Calculated properties

CaSnP4O12 in C2/c by HSE → calculated direct band gap 5.49 eV, calculated band gap with SOC 5.31 eV, calculated min. direct gap (incl. SOC) 5.31 eV
monoclinic VRhIn2Zn2O9 in Cm by HSE → calculated direct band gap 2.70 eV, density ρ 6.41 g cm⁻³, decomposition energy ΔEd (compound minus competing phases) 40 meV per atom
trigonal MnBiCsCl6 in P312 by HSE → calculated direct band gap 4.76 eV, calculated band gap with SOC 3.64 eV
monoclinic Nb3O7F in Cm by HSE → calculated direct band gap 4.62 eV, calculated band gap with SOC 3.89 eV [observed: Nb3O7F (Cmmm): band gap = 3.39 eV (powder, UV-Vis diffuse reflectance)]
orthorhombic NpBa2KO5 in Immm by r²SCAN → calculated direct band gap 1.06 eV, calculated band gap with SOC 0.80 eV
Co2TeO3 in C2/c by HSE → calculated direct band gap 1.33 eV, calculated band gap with SOC 1.18 eV
orthorhombic UO3 in Cmcm by HSE → calculated direct band gap 3.66 eV [observed: UO3 (P21): band gap = 2.17 eV (experimental value quoted from Idriss)]
rhombohedral RbVS2O8 in R-3 by HSE → calculated direct band gap 3.48 eV
trigonal ZrLi2Cl6 in P-31c by r2SCAN+rVV10 → calculated direct band gap 4.03 eV
Fr2TaSCl5 in I4mm by HSE → calculated direct band gap 3.49 eV, calculated band gap with SOC 3.33 eV, calculated min. direct gap (incl. SOC) 3.43 eV
chalcopyrite GaAgTe2 by HSE → calculated direct band gap 1.25 eV, calculated band gap with SOC 1.02 eV [observed: band gap = 1.32 eV (chalcopyrite, direct)]
monoclinic C12H12N4O7 in P2_1 by HSE → calculated direct band gap 3.04 eV, calculated band gap with SOC 3.04 eV
orthorhombic CsSCN in Pnma by HSE → calculated direct band gap 5.45 eV, calculated band gap with SOC 5.45 eV
ZnThO3 in Pnma by HSE → calculated direct band gap 5.08 eV
Li2CaLa2Ta2SiO12 in I41/acd by r²SCAN → calculated direct band gap 4.33 eV, calculated band gap with SOC 4.26 eV
hexagonal Cs3Sb in P6_3/mmc by HSE → calculated direct band gap 0.84 eV, calculated band gap with SOC 0.56 eV, calculated min. direct gap (incl. SOC) 0.76 eV [observed: Cs3Sb (alloy, Fd-3m): band gap = 1.6 eV (300 K)]
triclinic C14H18N2O5 in P-1 by HSE → calculated direct band gap 3.90 eV, calculated band gap with SOC 3.86 eV
triclinic C6H8N2O2S in P-1 by HSE → calculated direct band gap 3.70 eV, calculated band gap with SOC 3.70 eV
Na3Ni(AsO4)(CO3) in P21/m by HSE → calculated direct band gap 5.23 eV
cubic SrCs2GeBr6 in Fm-3m by HSE → calculated direct band gap 4.03 eV, calculated band gap with SOC 4.00 eV
CaMnO3 in I4/mcm by HSE → calculated direct band gap 2.14 eV [observed: CaMnO3 (Pnma): band gap = 1.55 eV (onset of optical conductivity)]
rhombohedral Al2InCsCl8 in R-3 by HSE → calculated direct band gap 5.09 eV, calculated band gap with SOC 5.03 eV
RbScP2S6 in Fdd2 by HSE → calculated direct band gap 3.66 eV, calculated band gap with SOC 3.65 eV
Na2Zn2S3 in P21/c by HSE → calculated direct band gap 3.29 eV [observed: Na2Zn2S3 (C2/c): band gap = 3.6 eV (powder, diffuse reflectance)]
triclinic C12H9Cl4NO in P-1 by HSE → calculated direct band gap 4.47 eV, calculated band gap with SOC 4.47 eV
tetragonal Sn2ZnBeAs4 in I-42m by GW (G₀W₀@r2SCAN) → calculated direct band gap 0.99 eV, Z factor at the valence band edge 0.75, quasiparticle renormalization factor Z at the CBM 0.77, calculated band gap with SOC 0.80 eV, calculated min. direct gap (incl. SOC) 0.89 eV
SrEu2AsCl3 in P4/mmm by HSE → calculated direct band gap 1.05 eV
monoclinic YSr2CsBr8 in P2/m by HSE → calculated direct band gap 4.80 eV, calculated band gap with SOC 4.74 eV
tetragonal VRb3OF5 in I4mm by HSE → calculated direct band gap 4.18 eV
tetragonal ZnSrCl4 in I4_1/a by HSE → calculated direct band gap 6.06 eV, calculated band gap with SOC 6.03 eV
triclinic C14H13AgBF4N5 in P-1 by HSE → calculated direct band gap 3.21 eV, calculated band gap with SOC 3.17 eV
cubic ordered DyIn0.25Ga0.75O3 in Ia-3 by HSE (remark: 4f levels left out) → calculated direct band gap 4.91 eV